Simulation summary

In3PaBr7 (Cm)
functional: r²SCAN+rVV10
volume: 34.8 Å^3/atom

TaAl (Cmmm)
functional: MS1
volume: 16.4 Å^3/atom

Al2B5 (Cmcm)
functional: DFT (r2SCAN)
volume: 8.8 Å^3/atom

SnGe12Si3 (P3m1), +3% biaxial strain in the (0001) plane
functional: HISS
volume: 23.8 Å^3/atom

C10H32CuN2O14P4 (P-1)
functional: r²SCAN+rVV10
volume: 8.4 Å^3/atom

ReBe22 (Fd-3m)
functional: DFT (r2SCAN)
volume: 8.2 Å^3/atom

β-disodium disulfide
functional: DFT (LDA)
volume: 20.3 Å^3/atom
measured: NaS (R-3m): volume 26.23 Å³/atom (diffraction)

Li2Y2FeS5 (P2_1/m)
functional: DFT (r2SCAN)
volume: 21.0 Å^3/atom

Hf4CoCu (P4/mmm)
functional: DFT (r2SCAN)
volume: 18.2 Å^3/atom

YbCuGe (P6_3/mmc)
functional: DFT (r2SCAN)
volume: 19.1 Å^3/atom
measured: YbCuGe (P63mc): volume 18.04 Å³/atom (diffraction)

2H-carborundum (P6_3mc), -1.6% uniaxial strain along [1-100]
functional: DFT (r2SCAN)
volume: 10.2 Å^3/atom
measured: unstrained SiC (P63mc): volume 10.34 Å³/atom (diffraction)

InB3N4 (Cm)
functional: DFT-PBEsol
volume: 8.6 Å^3/atom

V5W3 (P4/mmm)
functional: DFT (r2SCAN)
volume: 14.2 Å^3/atom

Cs4NiPdBiP3 (Amm2)
functional: DFT (r2SCAN)
volume: 33.8 Å^3/atom

RbBa2SbO (P4/mmm)
functional: MACE-MPA-0+D3(BJ) (machine-learned potential)
volume: 31.3 Å^3/atom

BaZrO3 (barium zirconium oxide) (I4/mcm)
functional: WC
volume: 14.7 Å^3/atom
measured: BaZrO3 (Pm-3m): volume 14.73 Å³/atom (diffraction)